Computed values

When AlBN2 (space group R3m, No. 160) (+0.5% [0001] uniaxial strain) is calculated with PBEsol (remark: without LO-TO splitting), the maximum zone-center phonon frequency (no LO-TO splitting) is 1012 cm-1.

When ordered Ta0.4Nb0.6 (space group R-3m, No. 166) is calculated with PBEsol (remark: without LO-TO splitting), the maximum zone-center phonon frequency (no LO-TO splitting) is 191 cm-1.

We ran PBE on NaCl-type NaBr (remark: without LO-TO splitting) and found that its maximum zone-center phonon frequency (no LO-TO splitting) is 122 cm-1. Measurements on NaBr (Fm-3m) find a highest zone-centre phonon of 135 cm⁻¹ (film, far-infrared transmission).

We ran PET-OMAD-S (machine-learned potential) on LaB2C2 (space group P4/mbm, No. 127) (remark: without LO-TO splitting) and found that its maximum zone-center phonon frequency (no LO-TO splitting) is 1285 cm-1.

When CuNi2Si (space group Fm-3m) is calculated with SevenNet-0 (machine-learned potential) (remark: without LO-TO splitting), the maximum zone-center phonon frequency (no LO-TO splitting) is 260 cm-1.

We ran PET-OMAD-S (machine-learned potential) on wurtzite InAs (space group P63mc, No. 186) (remark: without LO-TO splitting) and found that its maximum zone-center phonon frequency (no LO-TO splitting) is 210 cm-1. Experimentally, InAs (P63mc) has a highest zone-centre phonon of 217.2 cm⁻¹ (nanostructure, 78 K, Raman scattering).

When SmBiAs2O8 (space group I-4, No. 82) is calculated with r2SCAN (remark: without LO-TO splitting), the maximum zone-center phonon frequency (no LO-TO splitting) is 821 cm-1.

We ran PBEsol on rock-salt MgS (space group Fm-3m) (at 10 GPa) (remark: without LO-TO splitting) and found that its maximum zone-center phonon frequency (no LO-TO splitting) is 315 cm-1. As measured, MgS (Fm-3m) at ambient pressure has a highest zone-centre phonon of 240 cm⁻¹ (infrared spectroscopy).

We ran r2SCAN on Cs2BiReO6 (space group P-1) (remark: without LO-TO splitting) and found that its maximum zone-center phonon frequency (no LO-TO splitting) is 996 cm-1.

When chalcopyrite GaLiTe2 is calculated with PBEsol (remark: without LO-TO splitting), the maximum zone-center phonon frequency (no LO-TO splitting) is 321 cm-1. Experimentally, it has a highest zone-centre phonon of 340 cm⁻¹ (Raman and infrared spectra).

We ran r2SCAN+rVV10 on LiAsTe2 (space group C2/c, No. 15) (remark: without LO-TO splitting) and found that its maximum zone-center phonon frequency (no LO-TO splitting) is 233 cm-1.

When LaIO4 (space group Pc) is calculated with r2SCAN+D4 (remark: without LO-TO splitting), the maximum zone-center phonon frequency (no LO-TO splitting) is 812 cm-1.

We ran r2SCAN on Na3AsS3 (space group P213) (remark: without LO-TO splitting) and found that its maximum zone-center phonon frequency (no LO-TO splitting) is 374 cm-1.

When MgCNi3 (space group Pm-3m) (+2% biaxial strain in the (001) plane, other dimensions held) is calculated with PET-MAD-S 1.6 (machine-learned potential) (remark: without LO-TO splitting), the maximum zone-center phonon frequency (no LO-TO splitting) is 604 cm-1.

When Li3Cu (space group Pm-3m) is calculated with PET-OMat-S (machine-learned potential) (remark: without LO-TO splitting), the maximum zone-center phonon frequency (no LO-TO splitting) is 418 cm-1.

When beta-cristobalite SiO2 (space group I-42d) (-1% uniaxial strain along [001]) is calculated with PBEsol (remark: without LO-TO splitting), the maximum zone-center phonon frequency (no LO-TO splitting) is 1110 cm-1. Experiment gives unstrained SiO2 (P42/mnm) a highest zone-centre phonon of 966.2 cm⁻¹ (Raman).

When rock-salt ZrC is calculated with PET-OMAD-S (machine-learned potential) (remark: without LO-TO splitting), the maximum zone-center phonon frequency (no LO-TO splitting) is 399 cm-1. Measurements on it find a zone-centre TO phonon of 13 THz (zone-centre optical mode, TO and LO not distinguished).

When fluorite-type SrF2 is calculated with PBEsol (remark: without LO-TO splitting), the maximum zone-center phonon frequency (no LO-TO splitting) is 283 cm-1. Experimentally, it has a highest zone-centre phonon of 383 cm⁻¹ (fluorite, 300 K).

We ran PET-OMAD-S (machine-learned potential) on Cu3Ni (space group P-6m2) (remark: without LO-TO splitting) and found that its maximum zone-center phonon frequency (no LO-TO splitting) is 278 cm-1.

When rhombohedral AlF3 (pressure: 10 GPa) is calculated with PBEsol (remark: without LO-TO splitting), the maximum zone-center phonon frequency (no LO-TO splitting) is 696 cm-1.

We ran MACE-MPA-0 (machine-learned potential) on In2ScYN4 (space group I-4m2, No. 119) (remark: without LO-TO splitting) and found that its maximum zone-center phonon frequency (no LO-TO splitting) is 493 cm-1.

We ran LDA on GePbC2 (space group P-4m2, No. 115) (remark: without LO-TO splitting) and found that its maximum zone-center phonon frequency (no LO-TO splitting) is 665 cm-1.

We ran PET-OMat-S (machine-learned potential) on L12 Pd3Lu (remark: without LO-TO splitting) and found that its maximum zone-center phonon frequency (no LO-TO splitting) is 168 cm-1.

When AgInGeSe4 (space group I-4) is calculated with r2SCAN (remark: without LO-TO splitting), the maximum zone-center phonon frequency (no LO-TO splitting) is 276 cm-1.